Nb2CoO6 (Pbcn, 36 atoms per cell, diffraction) by measurement -> unit-cell volume 407.7 Å³, or 11.32 Å³ per atom